First-principles data

Compound, Space group, Case, Functional, Remark, Result, measured
MgZn2Te3, "Cc, no. 9", "Tm substitutional on Zn, position 4a, x/a = 0.0, y/b = 0.25, z/c = 0.5", r2SCAN+rVV10 with HSE06 band edges, -, emission FWHM at 300 K for hole capture in charge state -1 0.41 eV, -
GaAl3B2As6, P3m1, "C substituting for As (site 6 of 6), 1 in 18", r2SCAN+D3(BJ), -, ΔE_sub 1.33 eV, -
La2NiSnO6, "P21/c, no. 14", -, r2SCAN+U, -, ΔEf -2.79 eV/atom, -
LaPt3Ga4, "P4/mmm, no. 123", "(100) face, top layer a half-occupied layer of Pt2Ga2, then LaPtGa2", r²SCAN, -, vacuum work function 4.36 eV, -
Pt4Au5, "I4/mmm, no. 139", -, "the Boltzmann equation for a metal (r2SCAN, scaled by Ziman's formula, with PBEsol's spin-orbit correction)", -, "phonon-limited resistivity at 77 K from the Ziman formula (r2SCAN, including any spin-orbit correction) 1.61 uOhm cm", -
MgRhAuZn, F-43m, -, r²SCAN, -, 4d-projected electron count per Rh site in the occupied bands 8.9; occupied Rh 4d band centre relative to EF -2.21 eV; 5d-projected electron count per Au site in the occupied bands 9.8; occupied Au 5d band centre relative to EF -5.48 eV; 3d-projected electron count per Zn site in the occupied bands 10; occupied Zn 3d band centre relative to EF -7.54 eV, -
pilsenite (Bi4Te3), -, start: HSE06, G0W0@HSE06 with spin-orbit coupling, -, classification margin from one-shot GW 0.10 eV, -
LaLu3N2Se2F2, Cm, -0.5% biaxial strain in the (010) plane, HSE, -, calculated lowest direct bandgap 2.812 eV, -
Nb3AlC2, P63/mmc, -, r²SCAN, -, net magnetization 0.00 μB/atom, -
Ca4C3, "C2/m, no. 12", -, r²SCAN, -, ρ 2.13 g/cm3; energy relative to competing phases 132 meV atom⁻¹; energy of cohesion 4.52 eV/atom; total DOS at the Fermi energy 0.36 per eV per atom, -
calcium chloride, "Fm-3m, no. 225", -, r²SCAN, -, ρ 2.45 g/cm3; energy relative to competing phases 44 meV atom⁻¹; energy of cohesion 4.25 eV/atom, "CaCl2 (Pnnm): cohesive energy = 1217.4 kJ/mol, or 4.2058 eV per atom (298 K, enthalpy of atomisation at 298.15 K); CaCl2 (hydrophilite, Pnnm): density = 2.15 g/cm³"
Cu5AuAg2In6Sn2, "Fmm2, no. 42", "(010) biaxial strain, ε = +2.4%", GGA-PBEsol, doubtful, E(ε) − E(0) 5.974 meV atom⁻¹, -
ZrNiC, "P-62m, no. 189", -, r²SCAN, -, K0 236 GPa, -
KIrTeO6, "Imma, no. 74", -, HSE, -, calculated minimum direct energy gap 1.51 eV, -
Sr3In2P4, "Pnnm, no. 58", "interstitial In, in the growth limit that most favours this defect", r2SCAN+rVV10 with HSE06 band edges, -, defect formation energy of the +3 charge state for EF at the valence band edge 0.32 eV; defect formation energy of the +1 charge state for EF at the valence band edge 1.49 eV; defect formation energy of the 0 charge state for EF at the valence band edge 2.81 eV; defect formation energy of the -1 charge state for EF at the valence band edge 4.89 eV, -
"melt-quenched amorphous ZrO2-La2O3-Y2O3 (21 mol% La2O3 and 6.4 mol% Y2O3, balance ZrO2)", -, -, r²SCAN, a learned potential made the glass, static relative permittivity 24.401, -
SrAu2SiSe4, I222, -, r2SCAN+rVV10, -, selenium electric field gradient (Vzz) -25.0 ×10²¹ V/m²; η of the EFG at Se 0.73, -
FeRh3, "P63/mmc, no. 194", -, r²SCAN, -, DOS at EF 0.70 per eV per atom, -
Na2CrBr4, "C2/m, no. 12", -, HSE, -, calculated energy gap 3.10 eV, -
CaLa2F8, "C2/m, no. 12", -, r2SCAN+SOC, -, spin splitting ΔEVB 0.00 meV; valence-band spin-splitting strength αv 0.00 eV Å; conduction-band spin splitting 0.00 meV; conduction-band spin-splitting coefficient α 0.00 eV Å, -
aluminum nitride (10−10)/iron (110) interface, -, -, r2SCAN+rVV10, this method failed its lab check, W_sep 2.75 J/m2; work of adhesion Wad (at most 2γ_metal) 2.75 J/m2; contact angle (CA) 92 degrees, "Fe on AlN: work of adhesion = 0.624 J/m² (1873 K, liquid metal, contact angle)"
"aluminum phosphate (10-10)/cubic carbon (110), coincidence cell 2", -, -, r2SCAN+rVV10, -, minimum interfacial distance 1.46 Å, -
Ba6O5F, "C2/m, no. 12", "(010) face, 5.8 Å thick film", r²SCAN, -, vacuum work function 1.94 eV, -
KCu4As2, "R-3m, no. 166", -, r²SCAN, -, CIELAB lightness L* 69; CIE a* -4; CIE 1976 b* coordinate -5; chroma C* 6, -
melt-quenched amorphous Al0.55Y0.24Si0.21O0.74N0.58, -, -, r2SCAN+rVV10, a learned potential made the glass, mass density 3.641 g/cm3; modulus of elasticity in tension 148.062 GPa; ⟨CN_cation⟩ 4.613; average distance between bonded atoms 1.981 Å; energy of formation ΔEf -2.442 eV/atom, -
RuIn3, "P42/mnm, no. 136", "(110) biaxial strain, ε = -1.5%", HSE, -, lattice parameter a 6.991 Å; c 7.157 Å; ρ 8.463 g/cm3; average nearest-neighbor distance ⟨dNN⟩ 2.648 Å; minimum first-shell distance around In 2.620 Å; largest In–ligand distance in the first coordination shell 2.755 Å, "unstrained RuIn3 (P42/mnm): a = 6.995, c = 7.236 Å (powder X-ray diffraction)"
tantalum hemicarbide, "R-3m, no. 166", (0001) face, r2SCAN+D4, -, vacuum work function 5.03 eV, -
Mg4MnO5, "C2/m, no. 12", at a temperature of 300 K, r2SCAN+U, -, lattice heat conductivity 17 W/m·K; isotopically pure lattice thermal conductivity 18 W/m·K; lattice thermal conductivity at a grain size of 100 nm 10 W/m·K; lattice thermal diffusivity (D_lat) 5.1 mm²/s; CV 3.29 MJ/(m³ K); heat-capacity-weighted anharmonic phonon linewidth as a percentage of frequency 1.2, -
alpha-Sr2VO4, "I4/mmm, no. 139", "(001) face, top layer O, then Sr", r²SCAN, -, vacuum work function 1.97 eV, -
Cu3NiO5, "P-1, no. 2", -, r2SCAN+U, the magnetic order is undecided, largest atom-resolved magnetic moment 1.62 μB; saturation magnetization 0.00 T; absolute value of the spin polarization at EF 0.00 %; energy by which FM order is favored over the best competing order -21 meV per magnetic atom, -
AgIrS2, P-3m1, -, r2SCAN+D3(BJ)-ATM, without LO-TO splitting, highest-frequency Γ mode without LO–TO splitting 336 cm-1, -
Ba2GaO3, "P-31m, no. 162", -, r²SCAN, -, ρ 5.87 g/cm3; energy relative to competing phases 150 meV atom⁻¹; energy of cohesion 4.97 eV/atom, -